DFT results

DFT (r2SCAN) run on Zn₈CuPt₂ in Immm finished: shear modulus G = 27.1 GPa, E-modulus = 75.6 GPa, Poisson's ratio (μ) = 0.39, density = 10.3 g/cm3, K = 112 GPa, AU = 3.7
DFT (r2SCAN) run on TiCrNiS₄ in Imma finished: shear modulus G = 44 GPa, E-modulus = 114 GPa
DFT (r2SCAN) run on Hg₂Li₃NaO₄ in C222 finished: shear modulus G = 12 GPa, E-modulus = 32 GPa
r2SCAN+rVV10 run on MgBaSb₂ in I4/mmm finished: shear modulus G = 28.4 GPa, E-modulus = 68.4 GPa, Poisson's ratio (μ) = 0.21, density = 5.25 g/cm3, K = 38.3 GPa, AU = 0.13
DFT (r2SCAN) run on Y4Pd12P in Im-3m finished: shear modulus G = 38.5 GPa, E-modulus = 106 GPa, Poisson's ratio (μ) = 0.38, density = 9.47 g/cm3, K = 142 GPa, AU = 0.01
DFT (r2SCAN) run on ScNi2Al3 in P6/mmm finished: shear modulus G = 82.7 GPa, E-modulus = 205 GPa, Poisson's ratio (μ) = 0.24, density = 4.56 g/cm3, K = 130 GPa, AU = 0.05
r2SCAN+rVV10 run on VO₁₂S₃ in P1̄ finished: shear modulus G = 17.6 GPa, E-modulus = 41.8 GPa, Poisson's ratio (μ) = 0.19, density = 2.80 g/cm3, K = 15.5 GPa, AU = 5.1
r2SCAN+rVV10 run on C₂H₂₀CuLi₂N₆O₂₂P₆ in P1̄ finished: shear modulus G = 11.5 GPa, E-modulus = 31.0 GPa, Poisson's ratio (μ) = 0.35, density = 2.16 g/cm3, K = 28.8 GPa, AU = 3.8
DFT (r2SCAN) run on Li13P4N10Cl3 in Fm-3m finished: shear modulus G = 41.2 GPa, E-modulus = 104 GPa, Poisson's ratio (μ) = 0.26, density = 2.30 g/cm3, K = 72.6 GPa, AU = 1.9
r2SCAN+rVV10 run on TaCu₂KSe₄ in Ama2 finished: shear modulus G = 12.2 GPa, E-modulus = 31.9 GPa, Poisson's ratio (μ) = 0.30, density = 5.44 g/cm3, K = 26.3 GPa, AU = 1.1
DFT (r2SCAN) run on InMg₂AgS₄ in Cmmm finished: shear modulus G = 41 GPa, E-modulus = 105 GPa
DFT (r2SCAN) run on trirutile VTa₂O₆ finished: shear modulus G = 95 GPa, E-modulus = 247 GPa
DFT (r2SCAN) run on Fe₂Mn₂V₂GeSi in P4̄m2 finished: shear modulus G = 159 GPa, E-modulus = 399 GPa, Poisson's ratio (μ) = 0.25, density = 7.90 g/cm3, K = 267 GPa, AU = 0.00
DFT (r2SCAN) run on Li₂U₃O₁₅P₂ in I4₁/amd finished: shear modulus G = 25.0 GPa, E-modulus = 67.5 GPa, Poisson's ratio (μ) = 0.35, density = 5.31 g/cm3, K = 71.5 GPa, AU = 5.3
DFT (r2SCAN) run on Sc₂BaSi₃O₁₀ in P2₁/m finished: shear modulus G = 58 GPa, E-modulus = 150 GPa
r2SCAN+rVV10 run on rhombohedral Sb₂Se₃ finished: shear modulus G = 22.2 GPa, E-modulus = 55.1 GPa, Poisson's ratio (μ) = 0.24, density = 5.87 g/cm3, K = 32.0 GPa, AU = 1.5 [expt.: Sb2Se3 (Pnma): bulk modulus = 30 GPa (powder, pressure-volume equation of state); Sb2Se3 (orthorhombic, Pnma): density = 5.81 g/cm³ (298 K)]
DFT (r2SCAN) run on NiCuAs in P4/nmm finished: shear modulus G = 32.4 GPa, E-modulus = 90.1 GPa, Poisson's ratio (μ) = 0.39, density = 8.23 g/cm3, K = 134 GPa, AU = 0.91
DFT (r2SCAN) run on half-Heusler PtYSb finished: shear modulus G = 53 GPa, E-modulus = 136 GPa
DFT (r2SCAN) run on Ag₄ScLa₅ in P4/mmm finished: shear modulus G = 18.4 GPa, E-modulus = 49.3 GPa, Poisson's ratio (μ) = 0.34, density = 6.82 g/cm3, K = 50.2 GPa, AU = 0.46
DFT (r2SCAN) run on Sr3Pd4In4 in I-43m finished: shear modulus G = 21.9 GPa, E-modulus = 59.3 GPa, Poisson's ratio (μ) = 0.35, density = 6.80 g/cm3, K = 66.7 GPa, AU = 0.00
DFT (r2SCAN) run on PdRh₆Mo in P6̄m2 finished: shear modulus G = 108 GPa, E-modulus = 288 GPa
DFT (r2SCAN) run on AlCuO₂ in I4̄m2 finished: shear modulus G = 31 GPa, E-modulus = 86 GPa
DFT (r2SCAN) run on Rb₂BaPt₂C₈N₈ in P4/mmm finished: shear modulus G = 8.3 GPa, E-modulus = 22.3 GPa, Poisson's ratio (μ) = 0.34, density = 3.53 g/cm3, K = 19.7 GPa, AU = 2.8
DFT (r2SCAN) run on Al₅Ag₅La₂ in Pmmm finished: shear modulus G = 51 GPa, E-modulus = 130 GPa